AgMg(CO3)2 (P-1), at 300 K | r²SCAN | lattice thermal conductivity: 6.5 W/(m K) | isotopically pure lattice thermal conductivity: 6.6 W/(m K) | lattice thermal conductivity in 100 nm grains: 4.8 W/(m K) | lattice thermal diffusivity: 2.6 mm²/s | isochoric heat capacity: 2.50 MJ/(m³ K) | heat capacity weighted anharmonic linewidth percent of frequency: 1.6
orthorhombic Sr5Ga2N4 (Cmce, no. 64), at 300 K | r²SCAN | lattice thermal conductivity (a): 2.9 W/(m K) | lattice thermal conductivity (b): 3.1 W/(m K) | lattice thermal conductivity (c): 1.8 W/(m K)
monoclinic NaYMgWO6 (P21, no. 4), at 300 K | r²SCAN | lattice thermal conductivity (a): 4.6 W/(m K) | lattice thermal conductivity (b): 5.0 W/(m K) | lattice thermal conductivity (c): 3.9 W/(m K)
tetragonal silver lanthanum molybdate (I-4, no. 82), at 600 K | r²SCAN | lattice thermal conductivity: 1.1 W/(m K) | isotopically pure lattice thermal conductivity: 1.1 W/(m K) | lattice thermal conductivity in 100 nm grains: 1.1 W/(m K) | lattice thermal diffusivity: 0.42 mm²/s | isochoric heat capacity: 2.74 MJ/(m³ K) | heat capacity weighted anharmonic linewidth percent of frequency: 7.4
rhombohedral scandium fluoride (R-3c, no. 167), at 300 K | r²SCAN | lattice thermal conductivity: 4.1 W/(m K) | isotopically pure lattice thermal conductivity: 4.1 W/(m K) | lattice thermal conductivity in 100 nm grains: 4.0 W/(m K) | lattice thermal diffusivity: 1.9 mm²/s | isochoric heat capacity: 2.18 MJ/(m³ K) | heat capacity weighted anharmonic linewidth percent of frequency: 5.4 [observed: ScF3 (Pm-3m): thermal conductivity = 9.6 W/(m K) (single crystal, 300 K, absolute steady-state axial heat flow)]
monoclinic Ni3Sn4 (C2/m, no. 12), at 600 K | r²SCAN (remark: metallic, and in good metals electrons carry most of the heat; by r2SCAN, their part is 56 W/(m K) at 300 K; the lattice part leaves out scattering by electrons, so may be too high) | lattice thermal conductivity (a): 1.9 W/(m K) | lattice thermal conductivity (b): 2.1 W/(m K) | lattice thermal conductivity (c): 2.1 W/(m K)
Y4TeSe5 (C2/m), at 600 K | r2SCAN+rVV10 | lattice thermal conductivity: 1.5 W/(m K) | isotopically pure lattice thermal conductivity: 1.5 W/(m K) | lattice thermal conductivity in 100 nm grains: 1.3 W/(m K) | lattice thermal diffusivity: 1.1 mm²/s | isochoric heat capacity: 1.37 MJ/(m³ K) | heat capacity weighted anharmonic linewidth percent of frequency: 3.3
monoclinic Sr2GaSiP (P21/m, no. 11), at 600 K | r2SCAN+rVV10 | lattice thermal conductivity: 1.5 W/(m K) | isotopically pure lattice thermal conductivity: 1.5 W/(m K) | lattice thermal conductivity in 100 nm grains: 1.2 W/(m K) | lattice thermal diffusivity: 1.0 mm²/s | isochoric heat capacity: 1.47 MJ/(m³ K) | heat capacity weighted anharmonic linewidth percent of frequency: 3.4
cubic Ba2CuTaO6 (Fm-3m, no. 225), at 600 K | r²SCAN | lattice thermal conductivity: 3.8 W/(m K) | isotopically pure lattice thermal conductivity: 3.8 W/(m K) | lattice thermal conductivity in 100 nm grains: 3.0 W/(m K) | lattice thermal diffusivity: 1.3 mm²/s | isochoric heat capacity: 3.00 MJ/(m³ K) | heat capacity weighted anharmonic linewidth percent of frequency: 4.0
monoclinic SrCaLaBiO6 (Pc, no. 7), at 300 K | r²SCAN | lattice thermal conductivity: 2.4 W/(m K) | isotopically pure lattice thermal conductivity: 2.4 W/(m K) | lattice thermal conductivity in 100 nm grains: 1.7 W/(m K) | lattice thermal diffusivity: 1.0 mm²/s | isochoric heat capacity: 2.32 MJ/(m³ K) | heat capacity weighted anharmonic linewidth percent of frequency: 3.5
Ca2PdF6 (Cmce), at 600 K | r²SCAN | lattice thermal conductivity (a): 2.0 W/(m K) | lattice thermal conductivity (b): 2.3 W/(m K) | lattice thermal conductivity (c): 2.2 W/(m K)
tetragonal tantalum tetratelluride (P4/ncc, no. 130), at 300 K | r2SCAN+rVV10 (remark: metallic, and in good metals electrons carry most of the heat; the lattice part leaves out scattering by electrons, so may be too high) | lattice thermal conductivity: 3.7 W/(m K) | isotopically pure lattice thermal conductivity: 3.7 W/(m K) | lattice thermal conductivity in 100 nm grains: 2.1 W/(m K) | lattice thermal diffusivity: 2.7 mm²/s | isochoric heat capacity: 1.36 MJ/(m³ K) | heat capacity weighted anharmonic linewidth percent of frequency: 0.92